With HSE06, we obtain for a (100) slab of V$_2$WSi$_2$ (space group P4/mbm) (12.9 Å film) a calculated band gap of 0.00 eV.
With HISS, we obtain for Cu$_2$CdSiSe$_2$S$_2$ (space group C2) a band gap calculated with HISS of 2.37 eV and a calculated smallest vertical gap relative to the band gap E$_g$, both from HISS of 0.00 eV.
Calculations on Ba$_4$HfN$_4$ (space group P-1) with r2SCAN with spin–orbit coupling yield a valence-band spin splitting of 0.00 meV, a valence-band spin-splitting coefficient α of 0.00 eV Å, a spin-orbit-induced spin splitting in the conduction band of 0.00 meV and a coefficient α of the linear-in-k spin splitting in the conduction band of 0.00 eV Å.
With r2SCAN, we obtain for BaPd2In (space group Pmmn) a width of the hyperbolic frequency range of 0.54 eV and an interband ε$_2$ averaged over 800–2500 nm of 27.
Calculations on C$_{10}$H$_{15}$ClN$_4$O$_2$S (space group P-1) with r2SCAN+rVV10 shifted to the HSE06 gap yield an index of refraction at 31° to the a-axis for a wavelength of 589 nm of 1.62, a real part of the refractive index at 589 nm with the electric field 24° off the b axis of 2.00 and a refractive index at 47° from [001] at a wavelength of 589 nm of 2.32.
With r2SCAN, we obtain for PbFCl-type yttrium oxychloride a mean force-constant self-term for Y of 203 N/m, a mean force-constant self-term for O of 195 N/m and a mean force-constant self-term for Cl of 64 N/m.
Calculations on U$_3$Si (triuranium silicide) (space group I4/mcm) with MS2 yield a heat of formation of -0.14 eV per atom. When it is measured, the formation enthalpy is -105 kJ/mol (at 298 K, by calorimetry).
With HSE06, we obtain for ScVO$_3$ (space group R3c) a heat of formation of -3.24 eV per atom.
With r2SCAN with HSE06's shift, we obtain for a-Ta$_{0.67}$Zn$_{0.27}$Si$_{0.06}$O$_{2.065}$ (remark: a learned potential made the glass) a calculated E$_g$ (Tauc) of 4.756 eV and a refractive index at 633 nm of 2.030.
Calculations on the point defect Co$_\text{Cd}$ in Ca$_9$CdO$_{10}$ (space group C2/m) with r2SCAN with HSE06 band edges (remark: further charges may be stable) yield a PL FWHM (300 K, electron capture, initial charge +1) of 0.69 eV.
Calculations on ordered VBr$_{0.5}$Cl$_{1.5}$ (space group C2/m) with r2SCAN+U+rVV10 yield a hole effective mass along b of 3.1 m_e and a c-axis hole mass m$_h$,c of 6.2 m_e.
With r2SCAN+rVV10 with HSE06 band edges, we obtain for a Cu$_3$Au(111) coating on paratellurite-type TeO$_2$(100) a Φ$_{Bn}$ of 1.77 eV.
Calculations on Sc$_2$Ta$_2$BC$_2$ (space group P1) with HSE03 yield a DOS near E$_F$ (about ±0.4 eV) of 0.298 states/eV per atom.
With r2SCAN, we obtain for Laves phase U$_2$Fe$_3$Ge a mean atomic volume of 15.6 Å^3/atom.
With r2SCAN with HSE06's shift, we obtain for amorphous As13Ge13Se74 (remark: a learned potential made the glass) a refractive index at 1550 nm of 2.596.
Calculations on a film of crystalline Ta$_3$Be on a-HfO$_2$ with r2SCAN (remark: a learned potential made the glass) yield a separated-electrode WF of 4.136 eV and an unrelaxed work of separation of 3.616 J m-2.